Compound, Space group, System, Method, Remark, Result, measured
Pd₂ZnAl₈, #12, -, DFT (r2SCAN), -, Zn quadrupolar coupling magnitude 8.26 MHz; highest Zn NQR frequency 2.44 MHz, -
WMoTe₂Se₂, #164, -, r2SCAN+rVV10 shifted to the HSE06 gap, -, "calculated E_onset − Eg 0.54 eV; photon energy at which the direct absorption coefficient reaches 10 μm⁻¹ 1.70 eV; linear absorption coefficient (direct transitions, 589 nm) 26 per μm; limiting efficiency of a 0.5-micrometre-thick solar cell based on the direct absorption spectrum 18.7 %", -
CuGa₃As₂Te₂, #115, Mg-for-Cu substitution, hybrid DFT (HSE06), -, (+1/0) charge transition level above the VBM 0.93 eV; (+1/0) charge transition level below the CBM 0.00 eV, -
Mg₂FeIrAs₂, #2, -, DFT (r2SCAN), -, atomic volume 16.8 Å³/atom, -
Ta₈CN₇, #225, -, DFT (r2SCAN), -, rigidity modulus 135 GPa; modulus of elasticity 357 GPa, -
C₁₀H₆Cl₆CoN₂, #117, -, r2SCAN+rVV10, -, F_vib including zero-point energy at 50 K 158 meV atom⁻¹; F_vib including zero-point energy at 100 K 157 meV atom⁻¹; F_vib including zero-point energy at 200 K 148 meV atom⁻¹; F_vib including zero-point energy at 298 K 135 meV atom⁻¹; F_vib including zero-point energy at 600 K 69 meV atom⁻¹; F_vib including zero-point energy at 1000 K -60 meV atom⁻¹, -
ScMgAg, #62, -, DFT (r2SCAN), -, mean Bader basin volume V_Bader of Sc 14.0 Å3; mean Bader basin volume V_Bader of Mg 7.7 Å3; mean Bader basin volume V_Bader of Ag 40.5 Å3, -
CaScZrIr₂, #119, -, DFT (r2SCAN), -, ε2 at 0.5 eV excluding the intraband (Drude) term 39; ε2 at 0.75 eV excluding the intraband (Drude) term 26; ε2 at 1 eV excluding the intraband (Drude) term 16; ε2 at 1.25 eV excluding the intraband (Drude) term 16; ε2 at 1.5 eV excluding the intraband (Drude) term 16; ε2 at 2 eV excluding the intraband (Drude) term 18, -
LiSr₃Be₃(BO₃)₃F₄, #160, -, DFT (r2SCAN), -, rigidity modulus 33.7 GPa; modulus of elasticity 87.6 GPa; ν 0.30; ρ 3.48 g/cm^3; bulk modulus (K) 70.9 GPa; AU 0.73, -
SrSiO₃, #19, -, DFT (r2SCAN), -, highest polar LO phonon frequency 1100 cm-1, -
Sr₅Nb₄O₁₅, #165, -, DFT (r2SCAN), -, atomic volume 13.3 Å³/atom, "volume = 13.30 Å³/atom (293 K, diffraction)"
HfZrSn₂S₈, #119, -, r2SCAN+SOC, doubtful, electron band mass 0.18 m_e, -
β-Si₃N₄, -, Ti–H complex (Ti_Si–Hᵢ), hybrid DFT (HSE06), some electrons of Ti_Si–H_i(-3) may be the host's own; shallow levels aren't counted, minimum stable defect charge q -3 e, -
SiTe₂, #14, electrons, HSE06 + spin-orbit coupling, -, thermopower at 600 K for a doping level of 1e+18 cm⁻³ -550 uV/K; thermopower at 600 K for a doping level of 1e+19 cm⁻³ -353 uV/K; thermopower at 600 K for a doping level of 1e+20 cm⁻³ -170 uV/K; thermopower at 600 K for a doping level of 1e+21 cm⁻³ -55 uV/K, -
Hg₂SiTe₄, #121, -, vdW-DF2, -, elastic modulus C33 38.98 GPa; elastic modulus C44 17.65 GPa; polycrystalline Poisson's ratio ν (Hill average) 0.342; longitudinal sound velocity vl (polycrystalline) 2.678 km/s; polycrystalline shear wave velocity 1.312 km/s; Debye temperature derived from elastic moduli 131.8 K, -
Sr₂ScTaO₆, #14, Li-for-Sr substitution, DD-RSH-CAM, -, (+1/0) charge transition level above the VBM 1.55 eV; (+1/0) charge transition level below the CBM 4.88 eV; (0/-1) charge transition level above the VBM 1.73 eV; (0/-1) charge transition level below the CBM 4.70 eV, -
Ba₂YAlS₅, #36, -, r2SCAN+rVV10 and r2SCAN, signs depend on the cell's orientation, piezoelectric constant e15 0.04 C m⁻²; piezoelectric constant e24 0.06 C m⁻²; piezoelectric constant e31 -0.06 C m⁻²; piezoelectric constant e32 0.27 C m⁻²; piezoelectric constant e33 -0.07 C m⁻², -
HfCoGa₂, #63, -, DFT (r2SCAN), -, ρ 10.51 g/cm^3; mean nearest-neighbour (NN) spacing 2.467 Å; unit-cell parameter a 3.990 Å; b lattice parameter 9.402 Å; mean bond length between the Hf site and its 13 nearest neighbours 2.924 Å, -
Na2Fe2NpO6, Cm, -, r2SCAN+U, -, convex hull distance ΔE_hull 103 meV atom⁻¹; ρ 5.73 g/cm^3; E_form (SOC) -2.262 eV/atom, -
CrNbO₄, #60, -, r2SCAN+U, -, atomic volume 10.8 Å³/atom, -
tetragonal Mo₂N (001) covered by orthorhombic YF₃ (010), -, -, r2SCAN+rVV10, an idealized interface; this method failed its lab check, inverse interfacial capacitance density including ionic relaxation -1.2 m²/F; static EOT adder with relaxed ions -0.4 Å, -
AuAsO₄, #15, -, DFT (r2SCAN), -, magnetization M 0.00 μ_B/atom, -
CaYAgAu, #216, -, DFT (r2SCAN), -, real part of the dielectric constant at a wavelength of 633 nm -3.9; Im(ε) at 633 nm 3.9, -
C14H18O12S2Zn, P-1, -, r2SCAN+rVV10, -, elastic constant C45 4.0 GPa; elastic constant C46 -1.9 GPa; elastic constant C56 2.0 GPa, -
Ho₃Ir, #62, -, DFT (r2SCAN), -, number of electrons in occupied 5d states per Ho atom 2.0; normalized first moment of the occupied Ho 5d projected density of states about EF -1.93 eV; number of electrons in occupied 5d states per Ir atom 8.1; normalized first moment of the occupied Ir 5d projected density of states about EF -2.98 eV, -
TiRuPt, #8, -, DFT (r2SCAN), -, real part of the dielectric constant at a wavelength of 633 nm 10; Im(ε) at 633 nm 37, -
β-MnS, -, -, SCAN, -, unit-cell parameter a 5.522 Å, "a = 5.611 Å (sphalerite, 298 K, X-ray diffraction)"
Y₆PtAu₅, #71, -, DFT (r2SCAN), -, ε2 at 3 eV excluding the intraband (Drude) term 6.4; ε2 at 5 eV excluding the intraband (Drude) term 8.1, -
Ba2P2Se6, P21/c, "Sb on Se's site, site 4e at 0.33 0.52 0.26", hybrid DFT (HSE06), -, (0/-1) charge transition level above the VBM 1.35 eV; (0/-1) charge transition level below the CBM 1.78 eV, -
Hf₂InN, #166, -, DFT (r2SCAN), -, first-neighbor distance r(Hf–N) 2.25 Å; first-neighbor distance r(Hf–In) 3.09 Å, -
MgLa₂CBi, #123, "In-for-Mg substitution, on 1 of 6 sublattice sites", DFT (r2SCAN), -, unit-cell parameter a 5.352 Å; c 4.466 Å; mean dopant-site bond length (CN = 2) 2.359 Å; per-atom volume change ΔV/V0 0.330 %, -
HfZrO₄, #125, -, DFT (r2SCAN), -, n-type DOS effective mass 0.89 m_e; electron effective density of states (Nc) at room temperature 2.1e+19 cm⁻³; energy difference between the first and second conduction bands 0.61 eV; hole mass 2.1 m_e; hole DOS mass mdh 11 m_e; 300 K effective density of valence-band states NV 9.5e+20 cm⁻³, -